Simulation summary

Na3AgBr4 (sodium silver bromide) (Pm-3m, cubic) by r2SCAN+rVV10 (remark: without LO-TO splitting) => highest zone-center phonon 174 cm⁻¹
10H-silicon carbide (P3m1, trigonal), (0001) plane strained biaxially by +1.2% by DFT (r2SCAN) => calculated band gap 2.32 eV; vs expt.: unstrained SiC (4H polytype, P63mc): band gap = 3.26 eV
Li3Mn3GeAs2 (P-62m) by DFT (r2SCAN) (remark: the magnetic order is undecided) => magnetic moment 0.00 μB per atom
ZrTiN (zirconium titanium nitride) (Pmn2_1, orthorhombic) by AM05+SOC => density of states within about 0.2 eV of the Fermi level 0.502 states/eV per atom